Simulation summary

| formula | symmetry | system | theory | remark | result | observed |
|---|---|---|---|---|---|---|
| Pd2Pt | P-3m1 | (0001) biaxial strain, ε = +3% | DFT-PBEsol | - | minimum optical phonon frequency ω_min at the Γ point (imaginary modes negative) 90.99 cm-1 | - |
| LaCoPO (lanthanum cobalt oxyphosphide) | P4/nmm | - | DFT-r2SCAN | - | absolute value of the nuclear quadrupole coupling constant of cobalt 42.2 MHz; highest ν_NQR(Co) 9.05 MHz; Vzz at the P nucleus -0.39 ×10²¹ V/m²; phosphorus electric field gradient (EFG) asymmetry parameter 0.00; Vzz at the O nucleus 1.37 ×10²¹ V/m²; oxygen electric field gradient (EFG) asymmetry parameter 0.00 | - |
| CdGe2P4Zn | I-4 | - | TASK | - | calculated band gap 1.76 eV | - |
| ilmenite cadmium metastannate | R-3 | - | DFT-r2SCAN | - | valence-band separation Ev1 − Ev2 0.00 eV | - |
| H3MoW2 | Cmcm | - | DFT (LDA) | doubtful: it includes the strain energy of another functional's geometry | mixing enthalpy with respect to P63/mmc WH and P63/mmc MoH -1.689 meV per atom | - |
| AlLaMgNi | Amm2 | - | DFT-r2SCAN | - | C11 101 GPa; C12 53.4 GPa; C13 43.0 GPa; C22 122 GPa; C23 47.5 GPa; C33 88.3 GPa | - |
| PtS2 on In2Se3-oct | - | - | r2SCAN+rVV10 | - | adhesion energy 13.6 meV Å⁻²; d_interlayer 3.44 Å; dipole-induced potential step at the interface -0.00363 eV | - |
| Ca3Ga2Si4 | C2/m | - | DFT-r2SCAN | - | real part of the relative permittivity at 633 nm 1.6; dielectric loss factor ε″ at 633 nm wavelength 6.1 | - |
| Sn4As3/α-Ga2O3(0001) Schottky junction | - | - | r2SCAN with HSE06 band edges | this method failed its lab check | electron barrier height 1.20 eV; hole barrier height 3.42 eV | - |
| Hf2N5TaW2 | P3m1 | cell parameters taken from Ti2TaW2N5 | DFT-r2SCAN | - | average nearest-neighbor distance 2.150 Å; mean bond length between the Hf site and its 6 nearest neighbours 2.221 Å | - |
| AgBaLaS3 | Pnma | - | r2SCAN+rVV10 | - | valence-band separation Ev1 − Ev2 0.00 eV | - |
| K2ThCu2S4 | C2/m | +1% biaxial strain in the (100) plane | DFT-HSE06 | - | calculated band gap 2.05 eV | unstrained K2ThCu2S4 (C2/m): band gap = 2.17 eV (optical measurement) |
| Co2MnPt9 | P4/mmm | - | DFT-r2SCAN | - | magnetic moment on the manganese atom 4.07 μ_B; magnetic moment on the cobalt atom 2.30 μ_B | - |
| C10H14O4 | C2 | - | r2SCAN+rVV10 | - | calculated band gap 6.28 eV | - |
| Bi2O2.25S0.75 | P21/c | random solid solution | DFT-HSE06 | The cell didn't keep the structure that is given, since its atoms moved up to 1.2 Å from their sites, so its values are those of a distorted form | calculated band gap 2.40 eV | - |
| CoTaTi2 | P4/mmm | - | DFT-r2SCAN | - | Fermi-level density of states 0.83 per eV per atom | - |
| AlMg3Zn2 | Fd-3m | - | DFT-r2SCAN | - | bulk modulus B 60 GPa | - |
| SnSi4Ge4C | Cm | +2.25% biaxial strain in the (100) plane, other dimensions held | PET-OMat-S (machine-learned potential) | - | strain energy 10.96 meV per atom; mean biaxial stress (tension positive) 3.643 GPa | - |
| CaPd2Sb | Pnma | - | DFT-r2SCAN | - | interband contribution to ε2 at 0.5 eV 16; interband contribution to ε2 at 0.75 eV 21; interband contribution to ε2 at 1 eV 20; interband contribution to ε2 at 1.25 eV 17; interband contribution to ε2 at 1.5 eV 17; interband contribution to ε2 at 2 eV 19 | - |
| amorphous Ta56Nb30Ge14 oxide | - | - | r2SCAN+rVV10 | a learned potential made the glass | minimum thermal conductivity at room temperature (Cahill-Pohl model) 0.78 W m⁻¹ K⁻¹; Cahill minimum lattice thermal conductivity κ_min at high temperature 0.83 W m⁻¹ K⁻¹; longitudinal sound velocity vl 4.11 km s⁻¹; S-wave velocity 2.35 km s⁻¹ | - |
| BaGaSn | P-6m2 | - | DFT-r2SCAN | - | color coordinate L* 73; CIELAB a* (+ red, − green) -1; CIELAB yellow-blue coordinate b* 8; CIE 1976 a,b chroma 8 | - |
| Y2Mo3Ge4 | Pnma | - | DFT-r2SCAN | - | bulk modulus B 148 GPa | - |
| CaCu5Al7 | Imm2 | - | DFT-r2SCAN | - | C44 71.8 GPa; C55 74.6 GPa; C66 76.6 GPa | - |
| B2 AlPd | Pm-3m | (001) biaxial strain, ε = -1.2% | HISS | doubtful: the k-mesh, or the interpolation on it, may be too coarse | minimum optical phonon frequency ω_min at the Γ point (imaginary modes negative) 234.8 cm-1 | - |